Calculated properties

* GaIrRuSc (Pmmm, orthorhombic): DFT (r2SCAN) (remark: metallic, and in good metals electrons carry most of the heat) Pugh's ductility index (B/G) 2.28, longitudinal sound velocity v_L 5.24 km/s, transverse sound velocity 2.76 km/s, mean sound velocity v_m 3.08 km/s, Θ_D 373 K, minimum phonon thermal conductivity 0.99 W m⁻¹ K⁻¹
* RhCuAg2O4 (P2/m, monoclinic): DFT (r2SCAN) Pugh's ductility index (B/G) 4.04, longitudinal sound velocity v_L 5.22 km/s, transverse sound velocity 2.25 km/s, mean sound velocity v_m 2.54 km/s, Θ_D 329 K, minimum phonon thermal conductivity 1.0 W m⁻¹ K⁻¹
* ε-NbN: DFT (r2SCAN) (remark: metallic, and in good metals electrons carry most of the heat) Pugh's ductility index (B/G) 4.59, longitudinal sound velocity v_L 6.64 km/s, transverse sound velocity 2.73 km/s, mean sound velocity v_m 3.09 km/s, Θ_D 415 K, minimum phonon thermal conductivity 1.4 W m⁻¹ K⁻¹; vs lab value: NbN (hexagonal epsilon-NbN, P63/mmc): longitudinal speed of sound 8.77 km/s (ceramic, 300 K, ultrasonic interferometry), transverse speed of sound 4.91 km/s (ceramic, 300 K, ultrasonic interferometry); NbN (phase not stated): Debye temperature 309 K
* In3SeS3 (I-43m, cubic): DFT (r2SCAN) (remark: metallic, and in good metals electrons carry most of the heat) Pugh's ductility index (B/G) 1.90, longitudinal sound velocity v_L 4.14 km/s, transverse sound velocity 2.30 km/s, mean sound velocity v_m 2.57 km/s, Θ_D 268 K, minimum phonon thermal conductivity 0.60 W m⁻¹ K⁻¹
* Al3Mn2V3 (Immm, orthorhombic): DFT (r2SCAN) (remark: metallic, and in good metals electrons carry most of the heat) Pugh's ductility index (B/G) 1.31, longitudinal sound velocity v_L 6.58 km/s, transverse sound velocity 4.05 km/s, mean sound velocity v_m 4.47 km/s, Θ_D 551 K, minimum phonon thermal conductivity 1.4 W m⁻¹ K⁻¹
* Mn3Rb2Se4 (Ibam, orthorhombic): r2SCAN+rVV10 Pugh's ductility index (B/G) 1.76, longitudinal sound velocity v_L 3.33 km/s, transverse sound velocity 1.89 km/s, mean sound velocity v_m 2.11 km/s, Θ_D 209 K, minimum phonon thermal conductivity 0.44 W m⁻¹ K⁻¹
* Bi2Pd9Sb (P4/mmm, tetragonal): DFT (r2SCAN) (remark: metallic, and in good metals electrons carry most of the heat) Pugh's ductility index (B/G) 5.33, longitudinal sound velocity v_L 3.84 km/s, transverse sound velocity 1.49 km/s, mean sound velocity v_m 1.69 km/s, Θ_D 195 K, minimum phonon thermal conductivity 0.57 W m⁻¹ K⁻¹
* Ga5ZnAg4 (C2/m, monoclinic): DFT (r2SCAN) (remark: metallic, and in good metals electrons carry most of the heat) Pugh's ductility index (B/G) 2.88, longitudinal sound velocity v_L 3.66 km/s, transverse sound velocity 1.79 km/s, mean sound velocity v_m 2.01 km/s, Θ_D 229 K, minimum phonon thermal conductivity 0.59 W m⁻¹ K⁻¹
* Al4Sc3Y (Pmma, orthorhombic): DFT (r2SCAN) (remark: metallic, and in good metals electrons carry most of the heat) Pugh's ductility index (B/G) 1.56, longitudinal sound velocity v_L 6.46 km/s, transverse sound velocity 3.80 km/s, mean sound velocity v_m 4.21 km/s, Θ_D 459 K, minimum phonon thermal conductivity 1.1 W m⁻¹ K⁻¹
* Pt2PdRu (P4/mmm, tetragonal): DFT (r2SCAN) (remark: metallic, and in good metals electrons carry most of the heat) Pugh's ductility index (B/G) 2.50, longitudinal sound velocity v_L 4.85 km/s, transverse sound velocity 2.48 km/s, mean sound velocity v_m 2.77 km/s, Θ_D 337 K, minimum phonon thermal conductivity 0.91 W m⁻¹ K⁻¹
* Sn2Hf6C (Fm-3m, cubic): DFT (r2SCAN) (remark: metallic, and in good metals electrons carry most of the heat) Pugh's ductility index (B/G) 2.41, longitudinal sound velocity v_L 4.14 km/s, transverse sound velocity 2.14 km/s, mean sound velocity v_m 2.39 km/s, Θ_D 264 K, minimum phonon thermal conductivity 0.64 W m⁻¹ K⁻¹
* Pt12Mn3Hf (P4/mmm, tetragonal): DFT (r2SCAN) (remark: metallic, and in good metals electrons carry most of the heat) Pugh's ductility index (B/G) 2.46, longitudinal sound velocity v_L 4.42 km/s, transverse sound velocity 2.27 km/s, mean sound velocity v_m 2.54 km/s, Θ_D 305 K, minimum phonon thermal conductivity 0.81 W m⁻¹ K⁻¹